Computed values

According to DFT (r2SCAN), Cu$_4$AgCo (space group P4mm, tetragonal) has an atomic volume of 12.4 A^3/atom. According to hybrid DFT (HSE06), Zn$_3$Ta (space group P$\bar{6}$m2, hexagonal) has a density of states within about 0.2 eV of the Fermi energy of 0.405 states/eV per atom, an average v$_F$ of 5.929 10⁵ m/s, a Voigt–Reuss–Hill shear modulus of 51.77 GPa, a VRH Young's modulus of 134.1 GPa, a c$_{11}$ of 164.3 GPa and a c$_{12}$ of 98.01 GPa. According to r2SCAN+rVV10 with HSE06 band edges, a calcium vacancy in AgLaCaTe$_3$ (space group P2$_1$/m, monoclinic) has a no. of unpaired e⁻ (charge -1) of 1 and a no. of unpaired e⁻ (charge -2) of 0.00. At the DFT (PBEsol) level, Sc$_8$BaAs$_4$Se$_6$ (space group P2/m, monoclinic) shows a modulus of rigidity of 40 GPa and a tensile modulus of 100 GPa. According to vdW-DF-cx, Bi$_2$Ca$_2$O$_7$ (space group C2/m, monoclinic) (remark: doubtful) has a hole effective mass (harmonic mean over directions) of 2.932 m₀. According to DFT (r2SCAN), In$_5$PtPdSr (space group Imm2, orthorhombic) has a number of 5p electrons per indium atom in filled states of 2.1 and an indium 5p band centre (filled states only, Fermi level at zero) of -3.25 eV. At the DFT (r2SCAN) level, the (010) surface of ZnF2 (space group Pbcn) shows a surface energy γ of 0.64 J/m2. At the DFT (r2SCAN) level, Pd$_6$Sr$_2$As (space group Fm$\bar{3}$m, cubic) shows a ΔH$_f$ of -0.66 eV/atom. At the DFT (PBEsol) level, SnBi$_4$SiO$_{10}$ (space group Cm, monoclinic) shows a ΔH$_f$ of -1.66 eV/atom. At the hybrid DFT (HSE06) level, InGaZnO4 (space group R3m) (-1.5% uniaxial strain along [1-100]) shows a calculated bandgap energy of 2.97 eV. As measured, unstrained InGaZnO4 (R-3m) has a band gap of 3.27 eV (powder, optical gap). At the r2SCAN with HSE06 band edges level, nitrogen on the gallium site in Al$_3$GaN$_4$ (space group Pm, monoclinic) (in the growth that favours it most) shows a charge-state -4 formation energy (E$_F$ at the VB maximum) of 24.44 eV. At the DFT (r2SCAN) level, Ca$_4$EuO$_{10}$B$_3$ (space group Cm, monoclinic) shows a N$_v$ at 300 K of 3.8e+20 cm^-3, an E(VB) − E(VB−1) in the spin channel of the valence-band maximum of 0.30 eV and an energy separation between the spin-up and spin-down valence-band maxima of 0.52 eV. According to PET-MAD-S 1.6 (machine-learned potential), Ga$_2$Ba$_3$Ge$_2$ (space group Immm, orthorhombic) (on the lattice of Ba3Al2Ge2) has a K$_0$ of 33 GPa. According to DFT (r2SCAN), ZnRu$_5$Ta$_4$ (space group P4/mmm, tetragonal) has a ΔH$_f$ of -0.41 eV/atom. At the DFT (r2SCAN) level, BeZnSn2As4 (space group I-4) shows an averaged Be self-IFC of 109 N/m, an averaged Zn self-IFC of 106 N/m, an averaged Sn self-IFC of 170 N/m and an averaged As self-IFC of 158 N/m. According to DFT (r2SCAN), RuLaC$_2$ (space group Amm2, orthorhombic) has an interband ε$_2$ at 0.5 eV of 1.4, an interband ε$_2$ at 0.75 eV of 3.9, an interband ε$_2$ at 1 eV of 15, an interband ε$_2$ at 1.25 eV of 18, an interband ε$_2$ at 1.5 eV of 20 and an interband ε$_2$ at 2 eV of 15.